1. Fm-3m KCl(100) on I4/mmm Sr2TiO4(001): r²SCAN+rVV10 work of separation 0.297 J/m², shortest distance across 2.75 Å, interface dipole 0.0321 eV
2. Fm-3m Pd (111) grown on P-3m1 CaZn2P2 (0001): r²SCAN+rVV10 (remark: this method failed a lab check: work of separation) work of separation 2.19 J/m²
3. Ca2AlMoO5 (space group Cc): r²SCAN+U shifted to the HSE06 gap calculated onset above band gap 1.11 eV, onset of direct absorption at 10 per μm 3.87 eV, direct absorption at 589 nm 0.00 per μm, efficiency of an ideal solar cell 0.5 μm thick by direct absorption 2.0 %
4. BaNi2F6 (space group P-31m): r²SCAN+U calculated least direct gap 5.10 eV, calculated band gap with spin-orbit coupling 5.08 eV
5. zinc-blende CdTe (space group F-43m), As on Te's site next to Ga on Cd's site: HSE06 binding energy (positive if they attract) (As_Te(-1) + Ga_Cd(+1) → As_Te–Ga_Cd(0)) 0.64 eV
6. monoclinic HfO2 (space group P21/c), interstitial N: HSE06 (remark: N_i can rearrange into a lower defect; shallow levels aren't counted) highest stable charge 3 e
7. CaC2-type yttrium dicarbide, -2% (001) biaxial strain: PBEsol volume 13 Å³/atom; vs experiment: unstrained YC2 (I4/mmm): volume = 13.95 Å³/atom (diffraction)
8. tetragonal WCoAl5 (space group P4/mmm, #123): PET-OMat-S (machine-learned potential) lowest optical phonon at the zone centre (negative if imaginary) 143.4 cm⁻¹
9. Sc2Mo (space group P4/nmm): r2SCAN permittivity at 633 nm (ε1) -0.01, permittivity at 633 nm (ε2) 18
10. orthorhombic Dy2ZnS4 (space group Pnma, #62), sulfur vacancy (V_{S}), Wyckoff 8d, x = 0.17, y = 0.52, z = 0.25: r²SCAN with HSE06 band edges (remark: further charges may be stable) zero phonon line (hole capture at charge 0) 1.86 eV, relaxation energy (hole capture at charge 0) 1.09 eV, mean phonon energy (hole capture at charge 0) 20 meV, lower bound on the Huang Rhys factor (hole capture at charge 0) 55.3, classical barrier to nonradiative capture (hole capture at charge 0) 0.13 eV, emission peak if radiative (hole capture at charge 0) 0.77 eV
11. monoclinic Rb2(OH)Br (space group P21/m, #11): r²SCAN+rVV10 with HSE06 band edges (remark: only lower bounds) p type limit above valence band 1.42 eV, n type limit below conduction band -0.37 eV
12. tetragonal Cs2InI5 (space group I4mm, #107): r²SCAN+rVV10 energy above hull 33 meV/atom, cohesive energy 2.64 eV/atom, density 4.24 g/cm³, formation energy with spin-orbit coupling -1.200 eV/atom
13. tetragonal RhAuBi4 (space group P4/mmm, #123): r²SCAN+rVV10 width of hyperbolic range 0.00 eV, mean interband ε2 from 800 to 2500 nm 44
14. monoclinic Mn2PtSe6 (space group C2/m, #12): r²SCAN+rVV10 elastic constant (C46) 17.6 GPa
15. rhombohedral Ca3PuBr8 (space group R-3m, #166): r²SCAN+rVV10 volume 33 Å³/atom
16. Cu2Ge2STe3 (space group R3m): N12 energy of formation 0.0 eV/atom